Computed values

ZnMn3F8 in C222
functional: r2SCAN+U
hole mass (along b): 24 m_e

SnSe in P6_3/mmc
functional: r2SCAN+rVV10
volume: 27.2 Å³/atom
measured: SnSe (Fm-3m): volume 27.27 Å³/atom (diffraction)